DFT results

TcRh2 (space group P-3m1, no. 164) | PBEsol | ρ_el-ph (T = 300 K, lowest-resistivity direction): 7.15 μΩ-cm | resistivity anisotropy ρ_max/ρ_min: 2.63 | electron-phonon resistivity at 77 K in the Ziman approximation: 1.11 μΩ-cm | phonon-limited (1/ρ)(dρ/dT) at T = 300 K: 0.373 % per K | Drude relaxation time at 300 K: 8.1 fs | DFT-PBEsol intraband plasma frequency: 8.17 eV
Ga3Li (space group Pm-3m, no. 221), (111) biaxial strain, ε_∥ = -2.4%, ε_⊥ = 0 | LDA | lowest optical phonon frequency at Γ (imaginary shown as negative): 101.5 1/cm
C11b Hf2Cu | PBEsol | elastic constant C13: 103.7 GPa | elastic constant C33: 175.9 GPa | elastic constant C44: 76.83 GPa | VRH Poisson's ratio: 0.299 | polycrystalline longitudinal elastic wave velocity v_l: 4.053 km/s | transverse acoustic velocity v_T in polycrystalline form: 2.168 km/s
TlSe (space group P-3m1) | r2SCAN | average volume per atom: 28 Å3/atom [expt.: TlSe (I4/mcm): volume 28.02 Å³/atom (diffraction)]
Li2NiTiO4 (space group P2/c, no. 13) | r2SCAN+U | formation energy per atom: -2.5 eV atom⁻¹
K2TlF3 (space group I4/mmm, no. 139) | HSE06 | calculated bandgap energy: 4.0 eV
CaAl2S4 (space group I-4), compare: structure | PBEsol against the same structure | relative energy ΔE_PBEsol referenced to the lower-energy structure reported for the trial: 54 meV/atom
(CNCl)(CCl4) (space group P21/m, no. 11) | r2SCAN+D4 | average volume per atom: 25 Å3/atom
Y2Au2In (space group P4/mbm, no. 127) | r2SCAN | crystallographic density D_x: 9.75 g/cm^3 | ΔE vs. competing phases: -8 meV/atom | cohesive energy E_c: 4.41 eV atom⁻¹ | D(E_F): 0.64 per eV per atom
K3Ag2CrTe3 (space group P4/nmm, no. 129) | r2SCAN | average volume per atom: 30 Å3/atom
As4S3Se3 (space group Cm, no. 8), two-dimensional structure, layer count 3 | PBE+D3(BJ) | cleavage energy: 0.5 J/m²
AlSnF5 (space group C2/c, no. 15) | HSE06 | calculated bandgap energy: 4.8 eV
Cs6In2Pb3Sn4 (space group P1) | r2SCAN | net magnetic moment μ: 0.0 μB per atom
RbSbF6 (space group R-3, no. 148) | r2SCAN | crystallographic density D_x: 4.13 g/cm^3 | ΔE vs. competing phases: -276 meV/atom
CrWO3F3 (space group P1, no. 1) | r2SCAN+U | ΔE vs. competing phases: 109 meV/atom
NaAgSc2Te4 (space group P4/mmm, no. 123) | PET-MAD-S 1.6 (machine-learned potential) | average volume per atom: 27 Å3/atom
RhCuAl2 (space group P4/mmm) | LDA | near-Fermi-level density of states (DOS, window half-width ≈ 0.2 eV): 0.278 states/eV per atom | average v_F: 7.643 10⁵ m/s
MoReS2Se2 (space group Cm), sheet, 1 layer | PBE+D3(BJ) | cleavage energy: 0.6 J/m²
Na3SrNiGe (space group P-3m1, no. 164) | r2SCAN | ⟨σ_abs⟩/V over the 700–1350 nm band for a small sphere in H₂O: 7.1 μm² per μm³ | ⟨σ_abs⟩/V over the 400–700 nm band for a small sphere in H₂O: 77.8 μm² per μm³
CsAsO3 (space group C2221, no. 20) | r2SCAN | net magnetic moment μ: 0.0 μB per atom
half-Heusler MgCuSb | r2SCAN | crystallographic density D_x: 5.88 g/cm^3 | ΔE vs. competing phases: -50 meV/atom | cohesive energy E_c: 3.05 eV atom⁻¹ | D(E_F): 0.11 per eV per atom
CaSc4P4 (space group I4/mmm) | PBEsol | fully quasi-harmonic average linear thermal expansivity at 300 K using the PBEsol functional: 9.3 10⁻⁶/K | PBEsol percentage of the other modes' thermal expansion cancelled at 300 K by phonons that stiffen on expansion: 0.0 %
Ag3Ir (space group Pm-3m) | LDA | average volume per atom: 15 Å3/atom
w-BN (space group P63mc), +1% uniaxial strain along [0001] | vdW-DF-cx | calculated smallest direct gap: 8.278 eV [expt.: BN (hexagonal (layered), P63/mmc): smallest direct gap 6.42 eV (film, 300 K, photocurrent excitation spectroscopy)]